Computed values

Ti9PbSi2C6 in P63/mmc, hexagonal by DFT (r2SCAN) => crystallographic density Dx 5.63 g/cm^3, decomposition energy (negative if stable) 13 meV/atom, atomization energy per atom 6.43 eV per atom, density of states at the Fermi level 0.35 per eV per atom
Co4Ir3 in Immm by DFT (r2SCAN) => crystallographic density Dx 15.4 g/cm^3
amorphous Si70Al16Zr14 oxynitride with 38% N by r2SCAN+rVV10 (remark: a learned potential made the glass) => mass density ρm 3.18 g/cm^3
ZnInAlAs2Te in Cm, monoclinic by r2SCAN+rVV10 => crystallographic density Dx 5.13 g/cm^3, decomposition energy (negative if stable) 30 meV/atom, atomization energy per atom 3.25 eV per atom
Ni59Zr34Cu7 glass by DFT (r2SCAN) (remark: a learned potential made the glass) => dens. 8.030 g/cm^3, energy of formation ΔEf -0.306 eV per atom
Ba2CuAl7 in P-4m2, tetragonal by DFT (r2SCAN) => crystallographic density Dx 3.81 g/cm^3
BaVC in P2/c by DFT (r2SCAN) => crystallographic density Dx 4.17 g/cm^3, decomposition energy (negative if stable) 85 meV/atom, atomization energy per atom 5.11 eV per atom, density of states at the Fermi level 0.52 per eV per atom
amorphous Co82Nb18 by DFT (r2SCAN) (remark: a learned potential made the glass) => mass density ρm 8.90 g/cm^3
FeZn3 in Pm-3m, cubic by DFT (r2SCAN) => crystallographic density Dx 8.04 g/cm^3, decomposition energy (negative if stable) 2 meV/atom, atomization energy per atom 2.29 eV per atom, density of states at the Fermi level 0.35 per eV per atom
Zn5CdSiO8 in Immm, orthorhombic by hybrid DFT (HSE06) => crystallographic density Dx 6.208 g/cm^3, average distance from each atom to its closest neighbor 1.984 Å, cell parameter a 5.974 Å, lattice parameter b 6.187 Å, c lattice constant 8.617 Å, average distance from the Si site to its 6 nearest neighbors 1.818 Å
W4Mo3Te6S8 in P-3, trigonal by r2SCAN+rVV10 => crystallographic density Dx 7.34 g/cm^3, decomposition energy (negative if stable) 16 meV/atom, atomization energy per atom 4.98 eV per atom
amorphous ZnO-Ga2O3-Al2O3-ZrO2 (molar ratio 65.4:15.1:10.7:8.8) by r2SCAN+rVV10 (remark: a learned potential made the glass) => dens. 4.939 g/cm^3, E-modulus 99.823 GPa, average cation CN 4.411, average bond distance 1.937 Å, energy of formation ΔEf -2.158 eV per atom
amorphous As50Te50 by r2SCAN+rVV10 (remark: a learned potential made the glass) => dens. 5.349 g/cm^3, E-modulus 19.978 GPa, average coordination number 2.553, average bond distance 2.633 Å, energy of formation ΔEf 0.122 eV per atom
ZrSnSe2Te2 in C2/m, monoclinic by DFT (PBEsol) => crystallographic density Dx 6.148 g/cm^3, average distance from each atom to its closest neighbor 2.795 Å, cell parameter a 14.12 Å, lattice parameter b 3.840 Å, c lattice constant 7.118 Å, interaxial angle β in the conventional cell 119.3 deg
Sr2SnSe2S2 in P21/m, monoclinic by r2SCAN+rVV10 => crystallographic density Dx 4.41 g/cm^3
spinel sodium molybdate by r2SCAN+U+rVV10 => crystallographic density Dx 3.73 g/cm^3, decomposition energy (negative if stable) -97 meV/atom [measured: density 3.6 g/cm³ (cubic, H1_1 type)]
Sr3AuPO2 in P-3, trigonal by DFT (r2SCAN) => crystallographic density Dx 5.98 g/cm^3, decomposition energy (negative if stable) 197 meV/atom, atomization energy per atom 4.51 eV per atom, density of states at the Fermi level 0.06 per eV per atom
NiAs-type magnesium selenide by DFT (r2SCAN) => crystallographic density Dx 4.192 g/cm^3, average distance from each atom to its closest neighbor 2.735 Å, cell parameter a 3.841 Å, c lattice constant 6.404 Å, minimum distance from Mg to any other atom 2.735 Å [measured: MgSe (cubic): density 4.2 g/cm³]
LaLuY2O6 in Pm, monoclinic by DFT (r2SCAN) => crystallographic density Dx 6.946 g/cm^3, average distance from each atom to its closest neighbor 2.260 Å, cell parameter a 5.869 Å, lattice parameter b 3.669 Å, c lattice constant 6.525 Å, interaxial angle β in the conventional cell 90.99 deg
amorphous ZrO2-Y2O3 (molar ratio 77.3:22.7) by r2SCAN+rVV10 (remark: a learned potential made the glass) => dens. 5.330 g/cm^3, E-modulus 131.389 GPa, average cation CN 6.428, average bond distance 2.195 Å, energy of formation ΔEf -3.735 eV per atom
Sm3AlS6 in Cmc21, orthorhombic by BEEF-vdW => crystallographic density Dx 4.55 g/cm^3, decomposition energy (negative if stable) -9 meV/atom
Ag2VF8 in C2/m, monoclinic by r2SCAN+rVV10 => crystallographic density Dx 4.77 g/cm^3
Mg7Ti9N16 in P-42m, tetragonal by DFT (r2SCAN) => crystallographic density Dx 4.45 g/cm^3, decomposition energy (negative if stable) 28 meV/atom, atomization energy per atom 5.68 eV per atom, density of states at the Fermi level 0.16 per eV per atom
wurtzite lithium chloride by DFT (PBEsol) => crystallographic density Dx 1.749 g/cm^3, average distance from each atom to its closest neighbor 2.355 Å, cell parameter a 3.882 Å, c lattice constant 6.167 Å, minimum distance from Li to any other atom 2.355 Å [measured: LiCl (P63mc): a = 3.852, c = 6.118 Å (film, 223 K, powder X-ray diffraction); LiCl (rock-salt, Fm-3m): density 2.07 g/cm³]
Mg2MnCr3S8 in R-3m by DFT (r2SCAN) => crystallographic density Dx 3.22 g/cm^3
SrPd3Zn2 in P6/mmm by DFT (r2SCAN) => crystallographic density Dx 8.11 g/cm^3, decomposition energy (negative if stable) -36 meV/atom, density of states at the Fermi level 0.27 per eV per atom
amorphous Te71Si12Sb10As7 by a learned potential => dens. 5.253 g/cm^3, number of atoms per unit volume 28.399 atoms/nm³, average coordination number 2.647
amorphous S62Sb38 by r2SCAN+rVV10 (remark: a learned potential made the glass) => dens. 3.982 g/cm^3, average coordination number 2.55, average bond distance 2.494 Å, energy of formation ΔEf -0.182 eV per atom
Tl2BaSnTe4 in I-42d by r2SCAN+rVV10 => crystallographic density Dx 6.52 g/cm^3, decomposition energy (negative if stable) 26 meV/atom, atomization energy per atom 3.29 eV per atom, density of states at the Fermi level 0.01 per eV per atom
amorphous Si50La41Ti9 oxynitride with 33% N by a learned potential => dens. 4.554 g/cm^3, number of atoms per unit volume 70.437 atoms/nm³, average cation coordination 5.413
NaLa2Zr2Ta3S10 in Cm, monoclinic by DFT (r2SCAN) => crystallographic density Dx 6.01 g/cm^3, decomposition energy (negative if stable) 89 meV/atom, atomization energy per atom 5.81 eV per atom
Sc8C3As2 in C2/m, monoclinic by DFT (r2SCAN) => crystallographic density Dx 3.61 g/cm^3